DFT results

1. Cr₂O₃ in R3̄c: revPBE spin magnetic moment of Cr 2.28 Bohr magnetons [observed: ordered moment = 2.76 μB (corundum, for Cr)]
2. CrF₂ in P2₁/c: OFR2 spin magnetic moment of Cr 3.00 Bohr magnetons [observed: ordered moment = 3.6 μB (monoclinic distorted rutile, for Cr, neutron powder diffraction)]